1. C5H10N2O2 (P21/c): r2SCAN+rVV10 Pugh's ductility index (B/G) 2.49, speed of longitudinal sound waves 4.19 km s⁻¹, shear wave velocity 2.14 km s⁻¹, Debye velocity 2.40 km s⁻¹, θ_D 350 K, lower limit of lattice thermal conductivity 1.1 W m⁻¹ K⁻¹
2. Co2PdSn4 (R-3m): DFT (r2SCAN) bare plasma frequency ω_pl 4.20 eV, root mean square (RMS) electron velocity on the Fermi surface 4.84 ×10⁵ m/s, ρ_0λ product 14.3 ×10⁻¹⁶ Ω m², smallest intraband plasma frequency 2.85 eV, plasma frequency along the direction where it is highest 4.74 eV, resistivity–mean free path product along the best axis 11.4 ×10⁻¹⁶ Ω m²
3. C5Mo6 (C2/m): SG4 formation energy per atom 0.0 eV per atom
4. CsB5O6(OH)4·2H2O (C2/c): r2SCAN+rVV10 volume per atom 11 Å3/atom; vs experimental value: volume 11.28 Å³/atom (diffraction)
5. perovskite BaO3Sn, (100) surface, SnO2-terminated, with BaO beneath, from the bulk band edges: hybrid DFT (HSE06) surface ionization potential (IP) 6.6 eV; vs experimental value: BaO3Sn (Pm-3m): surface ionisation energy 7.01 eV
6. F7PSn (P1), Cl_F center, site 1a at 0.54 0.92 0.87: r2SCAN+rVV10 with HSE06 band edges unpaired electron count at charge +2 0.00, unpaired electron count at charge +1 1, unpaired electron count at charge 0 0.00
7. Au2Br7Cs3 (I4/mmm): r2SCAN+rVV10 formation energy per atom -1.2 eV per atom
8. I6InNaRb (P1): r2SCAN+rVV10 average Bader charge of Rb 0.85 e, average Bader charge of Na 0.88 e, average Bader charge of In 1.15 e, average Bader charge of I -0.48 e
9. MnPt2 (P4/mmm), (001) surface: DFT (r2SCAN) surface energy per unit area 1.9 J m⁻²
10. Ag3HfNaTe4 (P-43m): G0W0@r2SCAN, before the exciton calculated QP gap E_g (G₀W₀, no e–h interaction) 2.68 eV
11. YPd6Au5 (Cmmm): DFT (r2SCAN) D(E_F) with spin-orbit interaction 0.27 per eV per atom
12. Cu3TaS4(100)/Bi2Ti4O11(100) heterojunction: r2SCAN+rVV10 with HSE06 band edges VBM of Cu3TaS4 relative to Bi2Ti4O11 1.99 eV, CBM of Cu3TaS4 relative to Bi2Ti4O11 1.28 eV
13. AsNa3 (P63/mmc), electrons in the conduction band: HSE06 + spin-orbit coupling S (300 K, doping 1e+18 cm⁻³) -197 μV K⁻¹, S (300 K, doping 1e+19 cm⁻³) -66 μV K⁻¹
14. AsInRu (P-62m): DFT-PBEsol min. optical phonon freq. at Γ (imag. as negative) -36.66 cm⁻¹
15. InOSc2Zr (P4/mmm): DFT (r2SCAN) calculated E_g 0.0 eV
16. BiIrO6Sr2 (P21/c): DFT (r2SCAN) bare plasma frequency ω_pl 1.22 eV, root mean square (RMS) electron velocity on the Fermi surface 1.83 ×10⁵ m/s, ρ_0λ product 61.9 ×10⁻¹⁶ Ω m², smallest intraband plasma frequency 1.14 eV, plasma frequency along the direction where it is highest 1.27 eV, resistivity–mean free path product along the best axis 57.6 ×10⁻¹⁶ Ω m²
17. Co2CuO4 (P-1): r2SCAN+U volume per atom 10 Å3/atom
18. As2HfO7 (P21/c), N_O center, site 4e at 0.46 0.07 0.36: r2SCAN with HSE06 band edges (remark: further charges may be stable) unpaired electron count at charge +3 0.00, unpaired electron count at charge +2 1, unpaired electron count at charge 0 1, unpaired electron count at charge -1 0.00
19. Sb2SiZr6 (P31m), Nb_Zr center (12-fold site), 1 in 18: PET-OMat-S (machine-learned potential) ΔE_sub 0.4 eV
20. ScRuCuSn (F-43m): hybrid DFT (HSE06) calculated E_g 0.0 eV
21. Br6S2Sn5 (C2/m): r2SCAN+rVV10 zz component of the S electric-field-gradient tensor in its principal axis system -1.94 ×10²¹ V/m², asymmetry parameter η of the S EFG tensor 0.95, absolute value of the nuclear quadrupole coupling constant of sulfur 3.26 MHz, highest ν_NQR(S) 1.86 MHz
22. ordered Hg0.25Zn0.75Se (Pmn21), (010) surface, Zn2Se2-terminated, with Se beneath, from the bulk band edges: r2SCAN+rVV10 surface electron affinity (EA) 4.7 eV
23. Ag3Ga2Zn8 (R-3m): DFT (r2SCAN) D(E_F) 0.28 per eV per atom
24. Mg2OSe (Pmmn), N_Se center: r2SCAN with HSE06 band edges (remark: further charges may be stable) unpaired electron count at charge 0 1, unpaired electron count at charge -1 0.00